Calculated properties

| Crystal | Space group | System | Method | Remark | Result | experiment |
|---|---|---|---|---|---|---|
| K2PtCl6-type thallium zirconium chloride | - | - | r2SCAN+rVV10, averaged at 300 K | - | mean hole mass 1.60 mₑ | - |
| copper(I) bromide-IV | - | - | r2SCAN+D4 | - | density-of-states mass of the electrons 0.28 mₑ; electrons' least distance to the next band, among the states near their edge 2.84 eV; electron mass in the lightest direction 0.27 mₑ; electron mass in the heaviest direction 0.30 mₑ; electrons' distance to the next band at their edge 2.94 eV; density-of-states mass of the holes 3.14 mₑ | CuBr (zinc blende, F-43m): electron mass 0.21 m_e |
| Ag1 Se2 Tb1 | #19 | - | r2SCAN | - | density 7.05 g/cm³; energy above competing phases 11 meV/atom | Ag1 Se2 Tb1 (tetragonal, AgYbS2 type, I41md): density 7.17 g/cm³ (X-ray) |
| Ca6 Co9 Ni4 Pb1 | #140 | - | r2SCAN | - | formation energy -0.10 eV/atom | - |
| half-Heusler ZrCoSb | - | - | PBEsol | without LO-TO splitting | highest zone-center phonon 238 cm-1 | - |
| H1 Si1 Y1 | #63 | - | r2SCAN | - | phonon-limited resistivity at 300 K along the best direction in r2SCAN 11.68 μΩ cm | - |
| Co5 Y1 | #191 | - | PBE | - | largest atomic moment 1.59 μB; magnetisation 1.00 T; size of the spin polarisation at Fermi level 80 %; lead of parallel spins over the best other order 69 meV per magnetic atom | ordered moment 1.77 μB (CaCu5 type, for Co, 2c site, neutron diffraction), saturation magnetisation 1.07 T |
| hexagonal close-packed zinc | - | (0001) surface plane, 4.9-Å-thick slab | PBEsol | - | work function 4.53 eV | work function 4.26 eV ((0001) face, photoelectric) |
| In1 Nb1 O6 Ti1 | #102 | - | r2SCAN | without LO-TO splitting | highest zone-center phonon 820 cm-1 | - |
| rock-salt lanthanum monosulfide | #225 | - | PBE+D3 | - | density of states within about 0.2 eV of the Fermi level 0.558 states/eV per atom; mean Fermi velocity 7.095 10⁵ m/s; Drude plasma energy (mean over directions) 5.809 eV; resistivity times mean free path, ρλ (mean over directions) 11.05 10⁻¹⁶ Ω m² | - |
| MgZnO2 | P-4m2 | +0.8% biaxial strain in the (100) plane | PBEsol | - | electron effective mass 0.26 m_e | - |
| zinc-blende CdTe | F-43m | - | RPBE | - | volume 37.4 Å³/atom | volume 34.01 Å³/atom (diffraction) |
| Ni2In-type SrF2 | P63/mmc | - | r2SCAN | - | magnetic moment 0.00 μB/atom | - |
| La2 O15 Si6 | #176 | - | HSE06 | - | calculated band gap 6.92 eV | - |
| ordered CaTe<sub>0.25</sub>Se<sub>0.75</sub> | #221 | - | PET-OMAD-S (machine-learned potential) | - | shear modulus (Hill average) 29.93 GPa; Young's modulus (Hill average) 73.73 GPa; highest zone-centre vibration of the computed cell 236.5 cm⁻¹; energy of mixing from CaSe and CaTe in the Fm-3m structure 34.91 meV/atom; Poisson's ratio (Hill average) 0.232; longitudinal speed of sound in a polycrystal 4.592 km/s | - |
| MgCu2-type SrPt<sub>2</sub> | - | - | LDA | - | volume 19.0 Å³/atom | - |